Calculations on I1 In1 O6 Sr1 in P312, trigonal with PET-MAD-S 1.6 (machine-learned potential) yield a frequency of the lowest Γ-point optical mode (negative values denote imaginary frequencies) of 85.54 cm-1.
With r²SCAN, we obtain for ordered Mg2.5Zn0.5In4 in I-4, tetragonal a resistivity–mean free path product along the worst axis of 21.8 ×10⁻¹⁶ Ω m².
With Boltzmann equation in PBEsol, we obtain for In7 Te10 in R32, rhombohedral (temperature: 300, grain: 50) an average lattice thermal conductivity at room temperature from the Boltzmann transport equation (PBEsol) of 0.29 W m-1 K-1, a lowest directional κ_L at room temperature from the PBEsol phonon Boltzmann transport equation of 0.25 W m-1 K-1, a lattice thermal conductivity anisotropy κ_max/κ_min at room temperature (PBEsol, BTE) of 1.50, an average phonon linewidth-to-frequency ratio at room temperature from the Boltzmann transport equation with PBEsol of 4.30 %, a fraction of lattice thermal conductivity due to wave-like tunneling at room temperature from the Boltzmann transport equation with PBEsol of 34.00 % and a mean phonon thermal conductivity κ_ph at room temperature and 50 nm grain size from the Boltzmann transport equation with PBEsol force constants of 0.21 W m-1 K-1.
Calculations on Mg4 O7 V3 in R-3, rhombohedral with r²SCAN+U yield a shear modulus G of 122 GPa and a Young's modulus E of 297 GPa.
With BLYP, we obtain for Mo2WRu3Ni6 in C2/m a theoretical E_gap of 0.00 eV.
With r²SCAN, we obtain for Ni5Rh2Cu2 in C2/m a principal EFG component V_zz at the Rh site of -1.85 ×10²¹ V/m², a Rh quadrupolar asymmetry parameter η_Q of 0.46, a principal EFG component V_zz at the Cu site of 0.86 ×10²¹ V/m², a Cu quadrupolar asymmetry parameter η_Q of 0.34, a size of the Cu NMR quadrupolar coupling C_Q of 4.55 MHz and a highest Cu NQR frequency of 2.32 MHz.
Calculations on F at the O position in Bi2 Mg1 O5 in Pbca, orthorhombic (site 8c at 0.32 0.17 0.27) with HSE06 yield a charge-state transition level (+/0) referenced to the VBM of 1.65 eV and a charge-state transition level (+/0) under the CBM of 0.02 eV.
Calculations on copper(100) on Cd2GeAs4(100), lattice match 3 with r²SCAN+rVV10 yield a minimum distance across the interface d_min of 2.30 Å and an interfacial dipole of -0.233 eV.
Calculations on Sn2O(C4O4)·H2O in C2/m, monoclinic with r²SCAN+rVV10 yield a compression modulus of 36 GPa.
With a dielectric-dependent hybrid + SOC, we obtain for a β-Al0.5In0.25Ga1.25O3/β-Al0.75Ga1.25O3 heterostructure (substrate: β-Al0.75Ga1.25O3(001)) (remark: this method failed a lab check: barrier for holes) a VBM of β-Al0.5In0.25Ga1.25O3 relative to β-Al0.75Ga1.25O3 of 0.161 eV.
Calculations on a Ga2AsP(100) [zincblende (110)]/copper indium sulfide (110) junction with r²SCAN+rVV10 (remark: not checked against measurements) yield a VBM of Ga2AsP relative to CuInS2 of -0.04 eV and a CBM of Ga2AsP relative to CuInS2 of 1.00 eV.
Calculations on Cs2 Mn1 Te2 in Ibam, orthorhombic with r²SCAN+rVV10 yield a V/N of 42.8 Å3/atom. As measured, it has a volume of 43.20 Å³/atom (diffraction).